Simulation summary

ZnAg2 (I4/mmm) by r²SCAN => mean Bader charge on silver atoms -0.14 e, mean Bader charge on zinc atoms 0.28 e
Al3Ti2 (C2/m) by PBEsol+DMFT => largest long-lived d-shell local moment in the paramagnetic state 0.245 Bohr magnetons, maximum short-time (τ = 0) d-shell moment 1.672 Bohr magnetons, quasiparticle mass enhancement 1.239
TiZrPb2O6 (Pm) by r2SCAN shifted to the HSE06 gap => refractive index n (λ → ∞) 2.35, optical permittivity ε_opt 5.54, real refractive index (589 nm) 2.44, birefringence Δn at long wavelengths 0.049, birefringence at 589 nm 0.059, Abbe's number 22; vs measured: PbZr0.5Ti0.5O3 (alloy, P4mm): refractive index 2.54 (film, ellipsometry at 633 nm); PbZr0.5Ti0.5O3 (perovskite, P4mm): electronic permittivity 5.64 (film, spectroscopic ellipsometry)
Tl2CsTeSe (P2_1/m) by r2SCAN+rVV10 => calculated bandgap 0.00 eV
C20H20Cu5N6O14 (P-1) by r2SCAN+rVV10 => electron effective mass parallel to the layers 23 m₀, density-of-states mass of conduction electrons 8.4 m₀, effective density of states in the conduction band at 300 K 6.1e+20 cm^-3, energy of the next same-spin conduction band above the lowest conduction band 0.06 eV, separation between E_c↑ and E_c↓ 0.46 eV, effective hole mass for density of states calculations 15 m₀
Ni2Sc5 (Ibam) by r²SCAN => mean atoms-in-molecules (AIM) basin volume for Sc 13.7 Å^3, mean atoms-in-molecules (AIM) basin volume for Ni 33.4 Å^3
Y8Bi3SbTe4 (R-3m), neutral Te vacancy (site 1 of 2), 32-atom cell, from the pure elements by LDA (remark: doubtful: it includes the strain energy of another functional's geometry) => E_f 4.27 eV
Ca2CN2F2 (P-3m1), absolute temperature 600 K by r²SCAN => frequency below which phonons contribute 50% of κ_L in 100 nm grains 122 1/cm, frequency below which phonons contribute 90% of κ_L in 100 nm grains 242 1/cm
InCu5 (C2/m) by r²SCAN => mean atomic volume 13.1 Å^3/atom
Cu4PtSc (F-43m) by r²SCAN => Sc 3d orbital occupancy per atom 1.9, occupied Sc 3d band center relative to the Fermi level -2.59 eV, Pt 5d orbital occupancy per atom 9.2, occupied Pt 5d band center relative to the Fermi level -3.11 eV, Cu 3d orbital occupancy per atom 9.7, occupied Cu 3d band center relative to the Fermi level -3.19 eV
GaLiTe2 (P3m1) by PBEsol+D3(BJ) => density of states within about 0.2 eV of the Fermi energy 0.224 states/eV per atom, average Fermi velocity 3.540 10⁵ m/s
ZnIrSr2 (R3m) by r2SCAN+rVV10 => EFG tensor eigenvalue V_zz for Zn 9.12 ×10²¹ V/m², asymmetry parameter η of the Zn EFG tensor 0.00, modulus of the zinc nuclear quadrupole coupling e²Qq/h 26.9 MHz, highest NQR transition frequency for Zn 8.07 MHz